Simulation summary

crystal & symmetry & system & theory & remark & result & measured \\
\hline
calcium metasilicate-walstromite & - & - & HSE06 hybrid DFT & - & electronic part of the relative permittivity (ε_el) 2.71; n 1.65; birefringence 0.032; R (below E_g) 0.060; electronic polarizability volume 5.44 Å³ per formula unit & refractive index = 1.61 (β, wollastonite), size of the birefringence = 0.014 (wollastonite, single crystal, at 589 nm) \\
rhombohedral NiSc2TiO6 & No. 146 & - & r2SCAN+U shifted to the HSE06 gap & - & refractive index extrapolated to infinite wavelength 2.13; electronic part of the relative permittivity (ε_el) 4.54; real refractive index (589 nm) 2.19; zero-frequency electronic birefringence Δn(0) 0.053; double refraction for 589 nm light 0.056; ν_d 27 & - \\
cubic Y3Au3Sb4 & No. 220 & temperature: 600, carriers: holes, doping: 19 & phonons at Γ and the response to a field (r2SCAN+rVV10) & - & DC dielectric constant specified in the AMSET settings 29.7; effective PO phonon energy ħω_PO 15 meV & - \\
orthorhombic Sr2P & No. 58 & - & PET-OMat-S (machine-learned potential) & - & formation energy from the elements -0.85 eV/atom & - \\
Cd2Zn3S3Se2 & R3m & - & PET-OMat-S (machine-learned potential) & - & elastic modulus C44 20.01 GPa; Poisson's ratio (Voigt–Reuss–Hill average) 0.319; longitudinal wave speed c_L in a polycrystal 4.274 km s⁻¹; S-wave velocity of the polycrystalline material 2.205 km s⁻¹; Θ_D (elastic) 255.3 K & - \\
tetragonal MoPd2Cu & No. 139 & - & r2SCAN-L & - & density of states within about 0.2 eV of the Fermi energy 0.818 states/eV per atom; mean carrier speed at the Fermi energy 2.927 10⁵ m/s & - \\
LaPtZn2 & Cmcm & - & r2SCAN meta-GGA & metallic, and in good metals electrons carry most of the heat & Pugh's ductility index (B/G) 3.23; longitudinal sound velocity 3.34 km s⁻¹; sound velocity v_T (shear mode) 1.56 km s⁻¹; average acoustic velocity 1.76 km s⁻¹; Debye temperature 193 K; minimum lattice thermal conductivity κ_min 0.49 W/m·K & - \\
hexagonal Mg3RhIr2Ga3 & No. 189 & - & r2SCAN meta-GGA & - & R at λ = 450 nm 49 %; R at λ = 550 nm 50 %; R at λ = 633 nm 57 %; R at λ = 650 nm 59 % & - \\
rhombohedral NaSbTe2 & No. 160 & - & PET-OMat-S (machine-learned potential) & without LO-TO splitting & highest optical phonon frequency at Γ 163 cm-1 & - \\
cubic Pt3Rh & No. 221 & 2 GPa & vdW-DF-C09 & - & density of states within about 0.2 eV of the Fermi energy 1.801 states/eV per atom & - \\
monoclinic Mg8Ga2Si & No. 12 & - & r2SCAN meta-GGA & - & g(E_F) 0.27 per eV per atom & - \\
hexagonal ScCo6Sn6 & No. 191 & - & r2SCAN meta-GGA & - & number of electrons in occupied 3d states per Sc atom 2.1; centre of gravity of the occupied Sc 3d states with respect to the Fermi energy -2.18 eV; number of electrons in occupied 3d states per Co atom 7.9; centre of gravity of the occupied Co 3d states with respect to the Fermi energy -2.18 eV; number of electrons in occupied 5s states per Sn atom 1.4; centre of gravity of the occupied Sn 5s states with respect to the Fermi energy -8.09 eV & - \\
orthorhombic PtP2O6 & No. 53 & n-type carriers & HSE06 with spin–orbit coupling & - & thermoelectric power (TEP) at 600 K with doping of 1e+18 per cubic centimetre -765 uV/K; thermoelectric power (TEP) at 600 K with doping of 1e+19 per cubic centimetre -567 uV/K; thermoelectric power (TEP) at 600 K with doping of 1e+20 per cubic centimetre -368 uV/K; thermoelectric power (TEP) at 600 K with doping of 1e+21 per cubic centimetre -173 uV/K & - \\
rhombohedral YInTeSe & No. 160 & - & r2SCAN+rVV10 & - & electron effective mass in the ab plane 0.82 mₑ; m_e* along c 0.54 mₑ & - \\
tetragonal Sr2CuAu4Zn3 & No. 115 & - & r2SCAN meta-GGA & - & imaginary dielectric function ε_2 (interband only) at 0.5 eV 66; imaginary dielectric function ε_2 (interband only) at 0.75 eV 33; imaginary dielectric function ε_2 (interband only) at 1 eV 35; imaginary dielectric function ε_2 (interband only) at 1.25 eV 27; imaginary dielectric function ε_2 (interband only) at 1.5 eV 22; imaginary dielectric function ε_2 (interband only) at 2 eV 14 & - \\
monoclinic SrIrSb & No. 12 & - & r2SCAN+rVV10 & - & V_zz at the Sr nucleus -5.98 ×10²¹ V/m²; EFG asymmetry (Sr) 0.18; modulus of the strontium nuclear quadrupole coupling e²Qq/h 44.1 MHz; maximum strontium nuclear quadrupole resonance (NQR) frequency 7.33 MHz; V_zz at the Sb nucleus 23.4 ×10²¹ V/m²; EFG asymmetry (Sb) 0.28 & - \\
orthorhombic Hf3Co2Rh & No. 65 & - & r2SCAN meta-GGA & - & R at λ = 450 nm 45 %; R at λ = 550 nm 44 %; R at λ = 633 nm 44 %; R at λ = 650 nm 44 % & - \\
trigonal SbSe & No. 164 & - & r2SCAN+rVV10 & - & vibrational Helmholtz energy A_vib at 50 K 18 meV per atom; vibrational Helmholtz energy A_vib at 100 K 10 meV per atom; vibrational Helmholtz energy A_vib at 200 K -19 meV per atom; vibrational Helmholtz energy A_vib at 298 K -60 meV per atom; vibrational Helmholtz energy A_vib at 600 K -231 meV per atom; vibrational Helmholtz energy A_vib at 1000 K -518 meV per atom & - \\
rhombohedral GaS (gallium(II) sulfide) & No. 166 & - & rev-vdW-DF2 & - & volume 21.9 A^3/atom & GaS (P63/mmc): volume = 21.57 Å³/atom (diffraction) \\
monoclinic K2V2S5 & No. 15 & double counting: following, bands: r2scan, kelvin: 600 & r2SCAN+DMFT at 600 K & - & magnetic-ion contribution to the states at the poorer edge of that gap 0.00 % & - \\
ZrCo6Ge6 & Immm & - & r2SCAN meta-GGA & - & resistivity–mean free path product along the worst axis 48.2 ×10⁻¹⁶ Ω m² & - \\
cubic AcAlO3 & No. 221 & - & r2SCAN meta-GGA & - & modulus of rigidity 136 GPa; Young's modulus of elasticity 334 GPa & - \\
monoclinic C14H19N3 & No. 4 & - & HSE06 hybrid DFT & - & calculated bandgap 4.30 eV & - \\
monoclinic RbAu(SeO4)2 & No. 12 & - & r2SCAN meta-GGA & - & hole eff. mass (b direction) 1.8 mₑ; effective mass of holes at 12° to the bc-plane normal 32 mₑ & - \\